Computed values

According to r2SCAN+D3(BJ), trigonal W2Mo2S5Te3 [P3m1, no. 156] (uniaxially strained by -2.4% along [11-20]) has a calculated Eg of 0.2 eV.
Experimentally, C28H18N2O2 (P21/c) has an optical gap of 1.7 eV (film, UV-vis absorption edge). According to HSE06+D3(BJ), monoclinic C28H18N2O2 [P2_1/c, no. 14] has a calculated Eg of 1.1 eV.
As measured, Ba2BiTaO6 (R-3) has a band gap of 3.2 eV (film, 40 nm, optical absorption). At the CAM-B3LYP level, monoclinic Ba2BiTaO6 (uniaxially strained by -0.75% along [001]) shows a calculated Eg of 6.5 eV.
According to hybrid DFT (HSE06), MgNi2RuC [P4/mmm] has a calculated Eg of 0.0 eV.